| Crystal | Symmetry | Case | Functional | Remark | Result | measured |
|---|---|---|---|---|---|---|
| Ni3Mn3Fe | #160 | - | r2SCAN | doubtful: a missing or small moment may come from starting with too little spin, or none | density of states within about 0.2 eV of the Fermi energy 1.433 states/eV per atom | - |
| Ni8LaP2 | #12 | - | r2SCAN | - | lanthanum 5d occupation number per atom 2.5; normalized first moment of the occupied La 5d projected density of states about EF -3.16 eV; lanthanum 4f occupation number per atom 0.2; normalized first moment of the occupied La 4f projected density of states about EF -1.99 eV; nickel 3d occupation number per atom 8.8; normalized first moment of the occupied Ni 3d projected density of states about EF -2.04 eV | - |
| C14H11CrNO2 | #2 | - | r²SCAN+rVV10 | - | absolute value of the nuclear quadrupole coupling constant of chromium 20.2 MHz; highest-frequency Cr NQR line 10.2 MHz | - |
| AuIrLa2 | #11 | - | r2SCAN | - | bulk modulus K 74 GPa | - |
| NiW3B3 | #63 | (100) face, terminated by NiW3B3 over NiW3B3 | r2SCAN | - | shift of the outer W atoms toward the vacuum, relative to the slab midplane -0.13 Å; shift of the outer Ni atoms toward the vacuum, relative to the slab midplane -0.02 Å; shift of the outer B atoms toward the vacuum, relative to the slab midplane -0.09 Å | - |
| Zr2Mo3Si4 | Pnma | - | r2SCAN | - | Zr-site Vzz -1.54 ×10²¹ V/m²; asymmetry parameter η of the Zr EFG tensor 0.72; absolute value of the nuclear quadrupole coupling constant of zirconium 6.56 MHz; highest-frequency Zr NQR line 1.82 MHz | - |
| Cr2ZnC | P63/mmc | - | r2SCAN | - | ⟨μ_spin(Cr)⟩ including induced moments 1.57 μ_B | - |
| AlGaAs (Al fraction 0.875)/AlAs heterostructure, pseudomorphic on GaAs(001) | - | - | HSE06 + SOC | - | conduction band lineup (second layer measured from the first layer) -0.070 eV; valence band lineup (first layer measured from the second layer) 0.077 eV; calculated bandgap of the first layer 1.965 eV; calculated bandgap of the second layer 1.971 eV | - |
| CsCl-type AgLa | #221 | - | HSEsol | - | orientation-averaged shear modulus G 21.8 GPa; E (polycrystalline average) 58.1 GPa; polycrystalline Poisson's ratio ν 0.330; elastic stiffness c11 79.4 GPa; elastic stiffness c12 45.7 GPa; elastic stiffness c13 45.7 GPa | C11 60.3 GPa (270 K, elastic constant measurement), C12 43.2 GPa (270 K, elastic constant measurement) |
| Sn2TlNa2Cl7 | #44 | - | r²SCAN+rVV10 | - | m*h,a 0.26 mₑ; effective mass of holes in the c direction 0.31 mₑ | - |
| Sn3Se2S2 | #12 | - | r²SCAN+rVV10 | - | effective mass of electrons at an angle of 31° to [101] 0.23 mₑ; electron mass parallel to the b-axis 0.39 mₑ; effective mass of electrons at an angle of 14° to [10−1] 0.71 mₑ | - |
| Zn2PN3 | #36 | structure from r2SCAN relaxation | r²SCANh | - | calculated energy band gap 3.94 eV | optical gap 3.7 eV (at an unstated temperature, by diffuse reflectance spectroscopy, on a powder) |
| RuP4 | #14 | at the lattice parameters of CdP4 | PET-OMAD-S (machine-learned potential) | - | lowest zone-center optical phonon frequency (negative if imaginary) -102.7 cm-1 | - |
| RuTaLa | #129 | - | r2SCAN | - | Re εr at 633 nm wavelength 5.7; imaginary dielectric function ε2(633 nm) 22 | - |
| Al2O3 | R-3c | Mg migration by the vacancy mechanism, corundum, on Al's site, paired with a vacancy of Al, charge -4 | HSE06 | 1 of the search's elastic bands or relaxations gave no result, which could hide a lower path; The guest and the vacancy have formal charges of one sign, so they may repel, and be kept together only by the definition | migration energy barrier Em parallel to the (0 0 1) plane 2.49 eV; energy of the highest-lying transition state in which the impurity atom moves 2.39 eV | - |
| RuTi6Si2 | #189 | - | r2SCAN | metallic, and in good metals electrons carry most of the heat | ratio of bulk modulus to shear modulus 2.00; longitudinal wave speed cL 6.79 km/s; transverse elastic wave velocity vt 3.72 km/s; mean sound speed 4.15 km/s; T_Debye 494 K; κ_min 1.3 W/mK | - |